First-principles data

Crystal	Symmetry	Case	measured	Theory	Result
barium cadmium fluoride Ba3CdF8	No. 221	-	-	DFT-PBEsol	mean clamped-ion dielectric constant 2.532; long-wavelength refractive index n_∞ averaged over polarisation directions 1.591; refractive index difference n_e − n_o 0.000
PbSb2O6-type SrSb2O6	-	-	volume 14.35 Å³/atom (294 K, diffraction)	DFT-HSE06	average volume per atom 15 Å^3/atom
HfCu2In	Fm-3m	-	-	DFT-PBEsol	N(E) within ~0.2 eV of E_F 0.316 states/eV per atom; mean Fermi speed 7.459 10⁵ m/s; modulus of rigidity (Hill average) 56.16 GPa; E_VRH 148.7 GPa; second-order elastic constant C11 184.0 GPa; second-order elastic constant C12 119.6 GPa
Cs2NbClF6	Fmm2	-	-	r2SCAN+rVV10	calculated electronic band gap 3.8 eV
delafossite AgInO2	R-3m	+1.5% biaxial strain in the (0001) plane	unstrained AgInO2 (R-3m): volume 14.63 Å³/atom (diffraction)	vdW-DF-cx	average volume per atom 15 Å^3/atom
SrB2C2	No. 140	-	-	DFT-r2SCAN	ε_∞ 11.69; lowest zone-center optical phonon frequency 146 cm⁻¹; max. Gamma-point phonon frequency (incl. LO/TO splitting) 1248 cm⁻¹
YCuSn intermetallic	No. 186	-	-	DFT-r2SCAN	ρ_calc 6.98 g/cm^3; cohesive energy E_c 4.43 eV atom⁻¹; DOS(E_F) 0.12 per eV per atom
YAlO3	Pnma	-	-	diffusion Monte Carlo on cohesion (with LDA's fixed nodes)	E_coh (DMC) 6.98 eV atom⁻¹
calcium iridium zinc boride Ca2Ir2Zn2B	No. 139	-	-	DFT-r2SCAN	average volume per atom 19 Å^3/atom
SrCdO2	R-3m	-	-	DFT-HSE06	calculated min. direct gap 3.66 eV; ρ_calc 6.50 g/cm^3; energy above the convex hull of competing phases 23 meV atom⁻¹
rocksalt NaF	-	+1% uniaxial strain along [111]	unstrained NaF (Fm-3m): density 2.79 g/cm³ (293 K); unstrained NaF (cubic, Fm-3m): a = 4.62 Å	DFT-PBEsol	lattice constant a 4.653 Å; ρ_calc 2.769 g/cm^3; mean nearest-neighbour distance 2.327 Å; shortest bond length from Na to its first coordination sphere 2.327 Å; longest Na–X distance (X = first-shell neighbor) 2.327 Å; mean lateral strain ε_lat -0.264 %
PtCuAl	P3m1	-	-	AM05	N(E) within ~0.2 eV of E_F 0.449 states/eV per atom; mean Fermi speed 6.950 10⁵ m/s